{"compound": "AgK3Se8Sn3", "space_group": "P4/nbm", "system": "Mössbauer signal from 119Sn nuclei", "method": "r²SCAN+rVV10", "site-averaged isomer shift δIS (CaSnO3 or SnO2 reference) [mm/s]": 1.63}
{"compound": "CaSi2(112) surface", "space_group": "I4_1/amd", "system": "terminated by Si over Ca", "method": "r2SCAN meta-GGA", "outward displacement of the outermost Si atoms relative to the slab centre [Å]": 0.01}
{"compound": "Co4CrNi", "space_group": "P4/mmm", "method": "r2SCAN meta-GGA", "unscreened intraband plasma energy [eV]": 5.56, "unscreened plasma energy (minimum over polarisation directions) [eV]": 4.71, "lowest plasmon energy [eV]": 12.38, "quasi-static Q_LSPR (−ε1/ε2) at 633 nm": 0.39, "solar absorptance of an opaque sample [%]": 30, "visible transmittance T_vis at a film thickness of 10 nm [%]": 17}
{"compound": "Na2Ag2CdBr6", "space_group": "C2/m", "method": "r²SCAN+rVV10 shifted to the HSE06 gap", "zero-frequency electronic refractive index": 1.96, "ε∞": 3.84, "refractive index at a wavelength of 589 nm": 2.02, "optical birefringence (λ → ∞)": 0.019, "birefringence at 589 nm": 0.030, "V-number": 22}
{"compound": "chernovite-(Y) (AsO4Y)", "expt.": "volume 12.40 Å³/atom (diffraction)", "method": "GGA-PBE", "volume [A^3/atom]": 13.5}
{"compound": "Ba2H7Tc", "space_group": "Cm", "system": "+6.75% shear deformation between [001] and [010]", "method": "GGA-PBEsol", "remark": "doubtful: the cell may not be fully relaxed", "shortest bond length from H to its first coordination sphere [Å]": 1.664, "longest center-to-vertex distance in the H coordination polyhedron [Å]": 1.962}
{"compound": "orthorhombic BeSiN2", "space_group": "Pna21", "system": "Li on Be's site", "method": "DD-RSH-CAM", "remark": "further charges may be stable", "acceptor ionization energy (1-/0) [eV]": 1.48, "Ec − ε(1-/0) [eV]": 6.02}
{"compound": "CdCl2-type CoCl2", "space_group": "R-3m", "expt.": "ordered moment 3.1 μB (rhombohedral, for Co, neutron diffraction)", "method": "MS2", "spin magnetic moment μS on the cobalt atom [μ_B]": 2.60}